Computed values

Task: estimate the r2SCAN+rVV10 result for monoclinic KSb (P2₁/c).
Answer: per-atom electron population of the occupied K(3p) states 6.0, occupied K 3p band center relative to the valence band maximum -14.72 eV, per-atom electron population of the occupied Sb(5s) states 1.7, occupied Sb 5s band center relative to the valence band maximum -8.67 eV, per-atom electron population of the occupied Sb(5p) states 3.9 and occupied Sb 5p band center relative to the valence band maximum -1.81 eV

Q: What does r²SCAN give for ScPd5Ag2 (I4/mmm) (remark: metallic, and in good metals electrons carry most of the heat)?
A: The Pugh's ductility index (B/G) is 2.85, the compressional wave velocity is 4.56 km/s, the transverse sound velocity is 2.23 km/s, the average sound velocity is 2.50 km/s, the Debye characteristic temperature is 296 K and the minimum lattice thermal conductivity κ_min is 0.79 W m-1 K-1.

Task: estimate the r2SCAN+rVV10 shifted to the HSE06 gap result for monoclinic Cs₃DyEr₂Te₆ (C2/m).
Answer: zero-frequency electronic refractive index 2.47, electronic dielectric constant 6.10, index of refraction n for 589 nm light 2.74, optical birefringence (λ → ∞) 0.104, Δn(589 nm) 0.190 and direct absorption onset at α = 1 μm⁻¹ 2.85 eV

Task: estimate the r²SCAN result for tetragonal MnFe₂Ru(221) surface (P4/mmm).
Answer: vacuum work function 4.4 eV

Task: estimate the r²SCAN result for baddeleyite-type tantalum oxide nitride (at 300 K).
Answer: third- to second-order force ratio F3/F2 in percent at classical thermal displacements 11, percentage contribution of four-phonon processes to the scattering of heat-carrying phonons 2 and off-diagonal contribution to lattice thermal conductivity in percent 1

Task: estimate the PBE0 result for the carbon–titanium complex (C_Al–Ti_Al) in corundum (aluminum(III) oxide) (remark: C_Al–Ti_Al(0) has rearranged away from the named sites).
Answer: pairing energy (isolated defects minus complex) for (C_Al-Ti_Al)⁰ from C_Al⁰ + Ti_Al⁰ 1.30 eV

Q: What does r²SCAN give for V5Cr (Cmmm)?
A: The calculated band gap Eg is 0.0 eV.

Task: estimate the r²SCAN result for cubic Sr₂Ca₆Au (Fm3̄m).
Answer: per-atom electron population of the occupied Au(5d) states 9.8 and gold 5d band centre (filled states only, Fermi level at zero) -5.10 eV

Q: What does HSE give for tetragonal LaNiO₃ (P4/mbm)?
A: The calculated band gap Eg is 0.0 eV.
In the lab, LaNiO3 (R-3c) shows a band gap of 0 eV (a metal, no gap).

Task: estimate the r²SCAN result for tetragonal Ca₅Cu₂Zn (I4/mcm) (remark: metallic, and in good metals electrons carry most of the heat).
Answer: Pugh's ductility index (B/G) 2.08, compressional wave velocity 4.18 km/s, transverse sound velocity 2.26 km/s, average sound velocity 2.52 km/s, Debye characteristic temperature 248 K and minimum lattice thermal conductivity κ_min 0.53 W m-1 K-1

Q: What does r²SCAN give for TiVAs2 (P-3m1) (remark: metallic, and in good metals electrons carry most of the heat)?
A: The Pugh's ductility index (B/G) is 1.62, the compressional wave velocity is 5.71 km/s, the transverse sound velocity is 3.32 km/s, the average sound velocity is 3.68 km/s, the Debye characteristic temperature is 424 K and the minimum lattice thermal conductivity κ_min is 1.0 W m-1 K-1.

Q: What does r²SCAN give for tetragonal La₂Ir₄InSb₃ (P4̄m2)?
A: The partial DOS of Sb 5p states at EF per eV and Sb atom is 0.28.

Q: What does DD-RSH-CAM give for antisite selenium on the zinc sublattice (Se_Zn) in tetragonal Zn₂SnSe₄ (I4̄) (site 2c at 0 0.5 0.25)?
A: The (2+/+) thermodynamic transition level above the valence band edge is 0.37 eV, the (2+/+) thermodynamic transition level below the conduction band edge is 1.77 eV, the (+/0) thermodynamic transition level above the valence band edge is 0.78 eV, the (+/0) thermodynamic transition level below the conduction band edge is 1.36 eV, the (0/−) thermodynamic transition level above the valence band edge is 1.76 eV and the (0/−) thermodynamic transition level below the conduction band edge is 0.38 eV.

Q: What does r2SCAN+rVV10 give for monoclinic SrBi₂O₄ (C2/m)?
A: The mass per unit volume is 7.59 g/cm³, the signed distance to the hull of all other phases (positive above) is -23 meV atom⁻¹ and the cohesive energy (E_coh) is 4.51 eV/atom.
As measured, it has a density of 7.392 g/cm³ (from XRD lattice parameters).

Q: What does r²SCAN give for Mg2Pd3In2 (R-3m)?
A: The bare intraband plasma frequency ħω_p is 5.82 eV, the minimum principal-axis bare plasma energy ħω_p,min is 4.06 eV, the energy of the lowest-lying plasmon is 11.62 eV, the plasmonic quality factor −ε1/ε2 at 633 nm is 1.3, the solar absorptivity of the opaque material is 28 % and the visible light transmission (VLT) through a 10 nm film is 43 %.

Q: What does r2SCAN+DMFT at 600 K with a fixed double counting give for orthorhombic Li₄Fe₃CoAs₄ (Pban)?
A: The magnetic-ion contribution to the states at the poorer edge of the DMFT gap (0 if there is no gap or a wide band sets it) is 0.00 %.

Task: estimate the HSE result for a neutral B interstitial in AgZn5 (P-62m) (36-atom cell).
Answer: mean density of states in a window of roughly ±0.4 eV centred on EF 0.174 states/eV per atom

Task: estimate the r2SCAN+rVV10 with HSE06 band edges result for antisite tin on the platinum sublattice (Sn_Pt) in monoclinic Pt₂SnS₆ (C2/m) (in the growth that favours it most).
Answer: defect formation energy at the valence band maximum (q = 0) 0.15 eV

Task: estimate the r²SCAN result for monoclinic Mg₃Au₇ (C2/m).
Answer: ρ × λ (worst axis) 14.1 ×10⁻¹⁶ Ω m²

Task: estimate the HSE result for monoclinic MoTeSeF (P2/m) (1 + 1 superlattice) (remark: doubtful: it includes the strain energy of another functional's geometry).
Answer: formation energy -0.6 eV/atom

Task: estimate the r²SCAN result for trigonal yttrium oxyselenide (P3̄m1).
Answer: shear modulus 68 GPa and elastic modulus 170 GPa

Task: estimate the r2SCAN+rVV10 with HSE06 band edges result for a substitutional lithium impurity at the cadmium site (Li_Cd) in tetragonal KCdSb (P4/nmm).
Answer: (0/−) thermodynamic transition level above the valence band edge 0.03 eV and (0/−) thermodynamic transition level below the conduction band edge 0.34 eV

Q: What does r²SCAN give for Zr5Ru6Zn (Immm)?
A: The ε2 at 0.5 eV excluding the intraband (Drude) term is 35, the ε2 at 0.75 eV excluding the intraband (Drude) term is 27, the ε2 at 1 eV excluding the intraband (Drude) term is 24, the ε2 at 1.25 eV excluding the intraband (Drude) term is 21, the ε2 at 1.5 eV excluding the intraband (Drude) term is 26 and the ε2 at 2 eV excluding the intraband (Drude) term is 21.

Task: estimate the r²SCAN result for triclinic BaNpO₄(OH)·H₂O (P1̄).
Answer: Vzz at the Ba nucleus 10.3 ×10²¹ V/m², EFG asymmetry parameter η at the Ba site 0.58, magnitude of the Ba quadrupole coupling constant 58.7 MHz and highest zero-field quadrupole resonance frequency of the Ba nuclei 30.9 MHz

Task: estimate the r²SCAN result for wolframite-type magnesium molybdate(110) surface (outermost layer 2 O, subsurface MgMo, from the bulk band edges).
Answer: surface electron affinity χ 5.4 eV

Q: What does r²SCAN give for monoclinic PbU₂S₅ (P2₁/c)?
A: The net spin moment μS from a spin-orbit calculation is 3.77 μB per formula unit.

Task: estimate the r2SCAN+rVV10 result for tetragonal CuIn₃P₂Te₂ (P4̄m2).
Answer: convex hull distance ΔE_hull 12 meV atom⁻¹, cohesive energy (E_coh) 3.35 eV/atom, mass per unit volume 5.46 g/cm³ and ΔEf with SOC -0.328 eV/atom

Task: estimate the r²SCAN result for Na4SiO4 (P-1).
Answer: ΔE(VB1–VB2) 0.00 eV

Q: What does r2SCAN+rVV10 give for a film of Ni(001) on Nb₂O₅(110) (remark: this method failed a lab check: a work of adhesion's change between two substrates)?
A: The work of interfacial separation per unit area is 1.58 J/m², the work of adhesion (limited to the metal's work of cohesion) is 1.58 J/m² and the contact angle is 117 degrees.

Q: What does r²SCAN give for the lanthanum–vacancy complex (La_Zr–v_O) in zircon-type ZrSiO₄?
A: The metastable (+/0) thermodynamic transition level above the valence band edge is 2.97 eV and the metastable (0/−) thermodynamic transition level above the valence band edge is 2.65 eV.

Task: estimate the r2SCAN+rVV10 result for AgSn3Te4 (Pm-3m).
Answer: mass per unit volume 6.85 g/cm³, signed distance to the hull of all other phases (positive above) 41 meV atom⁻¹, cohesive energy (E_coh) 3.15 eV/atom and DOS(EF) 0.41 per eV per atom

Task: estimate the HSE result for tetragonal ordered CaSe₀.₂S₀.₈ (I4/mmm).
Answer: calculated band gap Eg 3.2 eV